Formula; Symmetry; System; measured; Functional; Remark; Result
tetragonal Ba3Er2O5Cl2; I4/mmm; -; -; r2SCAN; -; "shear modulus G 37.0 GPa; E 95.2 GPa; Poisson's ratio (μ) 0.29; density ρ 6.24 g/cm3; bulk modulus under hydrostatic loading 70.8 GPa; A^U 0.75"
CaMnO3; P6322; -; CaMnO3 (Pnma): formation enthalpy = -1238 kJ/mol (powder); r2SCAN+U; -; E_f -2.53 eV per atom
orthorhombic BaPtS2; Cmcm; -; -; r2SCAN + spin-orbit coupling; The undoped crystal's own electrons and holes change the coefficient by 10 μV/K or more up to 10¹⁹ per cm³ at 300 K, up to 10²⁰ at 600 K and up to 10²⁰ at 900 K, and the second set's often at heavier doping and lower temperature too. Those values, of which some even have their sign reversed, hang on the gap, and on giving electrons and holes the same relaxation time. r2SCAN usually makes a gap too narrow. HSE06 gives these bands a gap of 0.92 eV; "undoped electrical conductivity over relaxation time at 300 K 0.071 ×10¹⁸ per Ω m s; undoped electrical conductivity over relaxation time at 600 K 1.6 ×10¹⁸ per Ω m s; undoped electrical conductivity over relaxation time at 900 K 5.7 ×10¹⁸ per Ω m s"
monoclinic Cr(BF4)2; C2/m; -; -; r2SCAN+U+rVV10; -; E_f -2.92 eV per atom
YTi2Zn9; R-3m; -; -; r2SCAN; -; density of states at the Fermi level 0.33 per eV per atom
CeYbS3; Cmcm; -; -; r2SCAN; -; "Fermi-level DOS projected onto Ce 5d orbitals (per eV per Ce atom) 0.068; Fermi-level DOS projected onto Ce 4f orbitals (per eV per Ce atom) 4.28; Fermi-level DOS projected onto Yb 5d orbitals (per eV per Yb atom) 0.049; Fermi-level DOS projected onto Yb 4f orbitals (per eV per Yb atom) 3.20; Fermi-level DOS projected onto S 3p orbitals (per eV per S atom) 0.10"
monoclinic CdSiAsP; Cc; Li incorporated on the Cd sublattice; -; r2SCAN with HSE06 band edges; -; "(0/1-) charge transition level above the VBM 0.02 eV; (0/1-) charge transition level below the CBM 1.79 eV"
InSb(110) on top of La2Zr2O7(110); -; -; -; r2SCAN+rVV10 with HSE06 band edges; -; "hole barrier from InSb into La2Zr2O7 3.35 eV; electron barrier from La2Zr2O7 into InSb -2.11 eV"